First-principles data

We ran r²SCAN on rhombohedral Rb2CrTe3O12 [R-3m, rhombohedral] and found that its electron DOS mass m_de is 2.1 mₑ, its N_c at 300 K is 7.9e+19 cm^-3, its energy offset of the next same-spin conduction band is 1.35 eV, its hole mass is 4.8 mₑ, its m_h* (DOS) is 4.7 mₑ and its valence-band effective DOS at 300 K is 2.5e+20 cm^-3.

When tetragonal Rh2ZnIn [P4/mmm, tetragonal] is calculated with r²SCAN, the size of the In NMR quadrupolar coupling C_Q is 11.1 MHz and the frequency of the uppermost In NQR line is 1.85 MHz.

We ran r²SCAN on monoclinic Bi6ZnO8(SO4)2 [C2, monoclinic] and found that its electron effective mass perpendicular to the ab plane is 0.45 mₑ, its electron mass parallel to the b-axis is 0.47 mₑ and its effective electron mass in the a direction is 6.3 mₑ.

We ran r2SCAN+rVV10 on orthorhombic Cs2Mg3SiAs4 [C222, orthorhombic] and found that its VB1–VB2 splitting is 0.20 eV.

We ran r²SCAN on monoclinic LaMg3Ag2 [C2/m, monoclinic] and found that its ρλ along the worst axis is 22.4 ×10⁻¹⁶ Ω m².

We ran r²SCAN on tetragonal MnFe2Rh [I-4m2, tetragonal] and found that its magnetization is 0.51 T and its spin polarisation at the Fermi level is -66 %.

We ran r2SCAN+rVV10 on orthorhombic BaLa2Se4 [Pnma, orthorhombic] (at 600 K) and found that its cubic anharmonic force as a percentage of the harmonic force at classical thermal displacements is 26, its percentage of the inverse lifetime of heat-carrying phonons due to four-phonon collisions is 15 and its percentage of lattice thermal conductivity from wave-like tunnelling is 29.

When triclinic Rb2B4O5(OH)4·H2O [P-1, triclinic] is calculated with r²SCAN, the electron band mass is 0.59 mₑ.

We ran HSE on rhombohedral Ti2BiAs [R-3m, rhombohedral] and found that its E_form is -0.56 eV atom⁻¹.

We ran r²SCAN on tetragonal Cs2PbZnO4 [I-4, tetragonal] and found that its principal EFG component V_zz at the O site is 12.6 ×10²¹ V/m², its quadrupole asymmetry parameter for oxygen is 0.20, its size of the O NMR quadrupolar coupling C_Q is 7.82 MHz and its frequency of the uppermost O NQR line is 2.33 MHz.

When MgZn3Se3Te [Amm2] (+3% biaxial strain in the (001) plane, other dimensions held) is calculated with HSE, the theoretical E_gap is 2.00 eV.

When Co2PtSi4 [R-3m] is calculated with r²SCAN, the real dielectric function ε_1(633 nm) is -5.0 and the optical dielectric constant (imaginary part, 633 nm) is 15.

When AlInP2(100) [P-4m2] [zincblende (110)] on top of InN(11-20) [P63mc] is calculated with r2SCAN+rVV10, the ideal work of separation is 1.80 J/m^2, the minimum interfacial distance is 1.81 Å and the interface dipole is 1.03 eV.

When tetragonal Li5Cu3 [P4/mmm, tetragonal] is calculated with r²SCAN (remark: doubtful: two programs disagree under PBEsol), the V/N is 13.9 A^3/atom.

We ran r2SCAN+rVV10 on monoclinic Rb2Au2NpTe4 [C2/m, monoclinic] and found that its number of electrons in occupied 4p states per Rb atom is 6.0, its occupied Rb 4p band center relative to the Fermi level is -11.37 eV, its number of electrons in occupied 5d states per Au atom is 9.7, its occupied Au 5d band center relative to the Fermi level is -4.14 eV, its number of electrons in occupied 6d states per Np atom is 2.4 and its number of electrons in occupied 5f states per Np atom is 4.1.

When orthorhombic Sc2ZrCu4Ge4 [Immm, orthorhombic] is calculated with r²SCAN, the ρλ along the worst axis is 34.6 ×10⁻¹⁶ Ω m².

We ran r²SCAN on monoclinic SnSe [P21/m, monoclinic] (remark: The slope is steeper than 3 meV/K, far beyond any that we have tested, so it's doubtful; By 300 K the gap moves by over half of itself, which is too much for a theory of second order) and found that its fixed-lattice el-ph contribution to dE_g/dT at 300 K is -4.99 meV/K, its electron-phonon zero-point renormalization of the band gap (fixed lattice) is -219 meV and its vibrational correction to the static bandgap at 300 K without lattice expansion is -1536 meV.

When rhombohedral Ba3Lu4O9 [R3, rhombohedral] is calculated with r²SCAN, the K/G is 2.08, the longitudinal sound velocity is 4.94 km s⁻¹, the S-wave velocity V_S is 2.68 km s⁻¹, the average elastic wave velocity v_m is 2.99 km s⁻¹, the T_D is 352 K and the κ_ph,min is 0.90 W m-1 K-1.

We ran r2SCAN+U on tetragonal WO2 [P42/mnm, tetragonal] and found that its V/N is 11.7 A^3/atom. Measurements on WO2 (P21/c) find a volume of 11.09 Å³/atom (diffraction).

We ran r2SCAN+rVV10 on tetragonal La2BiTe [I41/amd, tetragonal] and found that its V/N is 35.0 A^3/atom.

We ran LDA on cubic Ti6Ga2O [Fm-3m, cubic] and found that its K_0 is 160 GPa.

We ran r²SCAN on Sr2Pt4AgIn3 [P-4m2] and found that its V/N is 22.4 A^3/atom.

We ran HSE on Mg4VN4 [P-1] and found that its highest V on-site moment magnitude within atom-centered spheres is 0.67 μ_B.

When monoclinic Ba2(CN2)BrCl [Cm, monoclinic] is calculated with r2SCAN+rVV10, the C11 is 82.2 GPa, the C12 is 30.5 GPa, the C13 is 36.0 GPa, the C22 is 53.7 GPa, the C23 is 30.4 GPa and the C33 is 41.1 GPa.